r²SCANh run on Hg2Cd4SeTe5 in P3m1 finished: computed band gap = 0.8 eV
r²SCAN+D3 run on A15 AlNb3 in #223 finished: energy of formation = -0.2 eV per atom [measured: formation enthalpy -77 kJ/mol (powder, 298 K, Knudsen effusion vapour pressure)]